K2Au2SnS4 in P-1, interstitial H, in the growth that favours it most by r²SCAN+rVV10 with HSE06 band edges (remark: further charges may be stable) -> midgap formation energy 1.38 eV
YSc3O6 in P21/m by r²SCAN (remark: without LO-TO splitting) -> highest phonon wavenumber at q = 0 (without LO–TO splitting) 681 cm-1
V3O5F in No. 2 by r²SCAN+U -> hole effective mass at 12° from the normal to the bc plane 3.9 m0, hole effective mass at 12° from [1−11] 8.0 m0, mh* (29° from b*) 9.4 m0
U3ScK2O11 in No. 15 by r²SCAN+U -> magnetic moment per atom 0.00 μB/atom
Fe4LaSb12 in No. 204 by r²SCAN -> mass density 7.84 g/cm³, decomposition energy ΔEd (compound minus competing phases) 46 meV/atom, cohesive energy Ec 3.26 eV per atom, density of states at the Fermi energy 0.23 per eV per atom
Ga4MnZnSe8 in No. 5 by r²SCAN+rVV10 shifted to the HSE06 gap -> RI (long-wavelength limit) 2.57, optical dielectric constant 6.59, refractive index at 589 nm 2.76, optical birefringence (λ → ∞) 0.003, birefringence Δn at 589 nm 0.002, direct-transition absorption onset at α = 1 × 10⁴ cm⁻¹ 2.66 eV
hexagonal MoS2(0001)/cubic LaAlO3(110) heterostructure by r²SCAN+rVV10 with HSE06 band edges -> ΔEv (MoS2 relative to LaAlO3) 2.00 eV, ΔEc (MoS2 relative to LaAlO3) -1.42 eV
BaRhZn2 in Cmcm by r²SCAN -> imaginary part of the interband dielectric function at 3 eV 8.6, imaginary part of the interband dielectric function at 5 eV 4.2
SnZrScC in No. 186 by r²SCAN -> electronic density of states at the Fermi level N(EF) 0.25 per eV per atom
beta-antimony(III,V) oxide, evaluated at temperature T = 300 K by r²SCAN -> κph 10 W/(m K), κ_lat without phonon-isotope scattering 10 W/(m K), κ_lat (grain size 100 nm) 5.8 W/(m K), lattice thermal diffusivity 4.1 mm²/s, constant-volume heat capacity 2.45 MJ/(m³ K), anharmonic linewidth/frequency (heat-capacity-weighted, %) 1.4
SnAuAg2Te4 in No. 121 by r²SCAN+rVV10 -> average atomic basin volume of silver from Bader analysis 24.8 Å³, average atomic basin volume of gold from Bader analysis 28.9 Å³, average atomic basin volume of tin from Bader analysis 26.9 Å³, average atomic basin volume of tellurium from Bader analysis 37.2 Å³
BiAg5S5 in No. 12 by r²SCAN -> Ag 4d partial density of states at the Fermi level per eV per Ag atom 0.20, Bi 6s partial density of states at the Fermi level per eV per Bi atom 0.084, Bi 6p partial density of states at the Fermi level per eV per Bi atom 0.070, S 3p partial density of states at the Fermi level per eV per S atom 0.54
Pd3Y2Si5 in No. 72 by r²SCAN -> mean net atomic charge of Y from Bader analysis 1.73 e, mean net atomic charge of Pd from Bader analysis -1.19 e, mean net atomic charge of Si from Bader analysis 0.02 e
Mg2BaO3 in No. 71, at 8 GPa by DSH -> calculated bandgap energy 6.16 eV
Hf4SSe6Te in No. 8, neutral V_Hf center (next to 2 S, 2 Se and 2 Te), simulation box of 36 atoms by rVV10 -> density of states N(E) averaged over approximately EF ± 0.4 eV 0.320 states/eV per atom
UOCl2 in No. 55 by r²SCAN+U -> mean net atomic charge of U from Bader analysis 2.58 e, mean net atomic charge of O from Bader analysis -1.24 e, mean net atomic charge of Cl from Bader analysis -0.67 e
VSr2O4Cl in No. 57, evaluated at temperature T = 600 K by r²SCAN -> 50% quantile of the κL-weighted phonon frequency distribution for a 100 nm grain size 62 cm-1, 90% quantile of the κL-weighted phonon frequency distribution for a 100 nm grain size 338 cm-1
molybdomenite (lead(II) selenite) by r²SCAN shifted to the HSE06 gap -> RI (long-wavelength limit) 2.09, optical dielectric constant 4.38, refractive index at 589 nm 2.15, optical birefringence (λ → ∞) 0.124, birefringence Δn at 589 nm 0.127, constringence 26 [lab value: refractive index = 2.12 (mineral optics)]
olivine-type EuNaGeO4 by r²SCAN -> rms vibrational amplitude of Ge in the a direction at 298 K 0.073 Å, root mean square displacement (RMSD) of Ge along the crystallographic b axis at 298 K 0.078 Å, root mean square atomic displacement (Ge, ∥ c, 298 K) 0.071 Å, rms vibrational amplitude of O in the a direction at 298 K 0.094 Å, root mean square displacement (RMSD) of O along the crystallographic b axis at 298 K 0.099 Å, root mean square atomic displacement (O, ∥ c, 298 K) 0.091 Å
Pd3SbTe in No. 26 by r²SCAN -> ΔEf -0.33 eV per atom
AuIrMg2 in No. 139 by r²SCAN -> (ρλ)_max (worst transport axis) 14.7 ×10⁻¹⁶ Ω m²
Ga2MgSiN4 in No. 121, Li_Mg center, in the growth limit that most favours this defect by r²SCAN with HSE06 band edges (remark: further charges may be stable) -> midgap formation energy 0.96 eV
La2SiO2 in I4/mmm, no spin by r²SCAN -> shear modulus of elasticity 29.5 GPa, tensile modulus 75.7 GPa
C6H9Br2IN2 in P-1 by r²SCAN+rVV10 -> 24 component of the elastic stiffness tensor in Voigt notation 2.6 GPa, 25 component of the elastic stiffness tensor in Voigt notation 1.4 GPa, 26 component of the elastic stiffness tensor in Voigt notation 3.7 GPa, 34 component of the elastic stiffness tensor in Voigt notation -1.7 GPa, 35 component of the elastic stiffness tensor in Voigt notation -2.6 GPa, 36 component of the elastic stiffness tensor in Voigt notation 0.3 GPa